Compound; Symmetry; Case; experiment; Theory; Remark; Result
675 °C-annealed MoS2 with a WS2 content of 5% and tantalum doping of 10^16.8 cm⁻³ (growth conditions: 950 °C, anion share 1, 10^−4 bar hydrogen); -; -; -; r2SCAN; hydrogen from H2 or its compound with the anion, whichever gives it the lower chemical potential; "log10 of the p-type carrier density in 1/cm³ 16.69; log₁₀ of the solute saturation concentration in cm⁻³ 20.53; solute supersaturation Δμ -1.39 eV"
Ag3SBr (silver sulfobromide); R3; -; -; r2SCAN; -; magnetic moment 0.00 μ_B/atom
SrAl2Sb2O7; R32; -; -; HSE06; -; calculated VBM–CBM gap 4.38 eV
c-boron nitride; -; -; volume = 5.91 Å³/atom (diffraction); TPSS; -; atomic volume 6.0 Å³ per atom
YGaN2; P-4m2; under biaxial strain of -1% in the (001) plane; -; PBEsol; -; "cell length a 3.424 angstrom; c-axis lattice parameter 4.897 angstrom; crystal density 5.399 g cm⁻³; average distance from each atom to its closest neighbor 2.059 angstrom; shortest Ga nearest-neighbour distance 2.009 angstrom; longest Ga–neighbour distance in the first coordination sphere 2.009 angstrom"
calcite CaCO3; R-3c; -; -; r2SCAN; -; calculated VBM–CBM gap 5.73 eV
Fe3Zn; Pm-3m; double counting: fixed, kelvin: 600; -; PBEsol+DMFT at 600 K with a fixed double counting; -; spectral weight on magnetic ions normalised to the total at the poorer edge of the DMFT energy gap, assigned 0 if there is no gap or a broad band sets it 0.0 %
CaAl2Se4; I-4; -; -; PET-OMAD-S (machine-learned potential); -; "Hill-averaged shear modulus GH 13.80 GPa; VRH-averaged elastic modulus E 35.31 GPa; elastic constant C11 71.75 GPa; elastic constant C12 17.47 GPa; elastic constant C13 19.64 GPa; elastic constant C33 22.55 GPa"
K2ZnCl4 (dipotassium tetrachlorozincate); Pnma; -; -; the Bethe-Salpeter equation (on r2SCAN's bands); -; "total oscillator strength density of the lowest-lying bright exciton 1.66 per nm³; singlet–triplet energy gap ΔEST 384.6 meV; oscillator strength f of the lowest-energy bright exciton, maximized over light polarization 5.0 per nm³; lowest singlet exciton binding energy from the Bethe–Salpeter equation 1.057 eV; E(first bright exciton) − E(S1) 0.000 meV; E(first non-dark singlet) − E(S1) 0.000 meV"
TaNb2; Fd-3m; lattice parameters set to TaV2 values; -; r2SCAN; -; "lowest Γ-point phonon frequency excluding acoustic modes (imaginary reported as negative) 157.8 cm^-1; electron-phonon coupling strength λ 0.304; electronic mean free path at T = 300 K 9.665 nm"
BaHf2SnO6; Cm; -; -; r2SCAN+rVV10; -; "crystal density 8.18 g cm⁻³; E_coh per atom 6.83 eV atom⁻¹"
PbBeF4; I41/a; temperature: 300; -; r2SCAN; -; proportion of heat-carrying phonon scattering due to four-phonon interactions in an r2SCAN BTE calculation at 300 K 17 %